DFT results

| Crystal | Space group | Case | Method | Pourbaix decomposition energy at pH 7 and 0 V [eV/atom] | Atomic fraction lost to dissolution or gas evolution at pH 7 and 0 V (excluding O and H) [%] |
|---|---|---|---|---|---|
| tetragonal BaAl3 | I-4m2 | pH: 7 | a Pourbaix diagram (r²SCAN, with tabulated energies of ions and oxides) | 4.50 | 25 |
| hexagonal BaLaAl4 | P6/mmm | pH: 7 | a Pourbaix diagram (r²SCAN, with tabulated energies of ions and oxides) | 4.57 | 33 |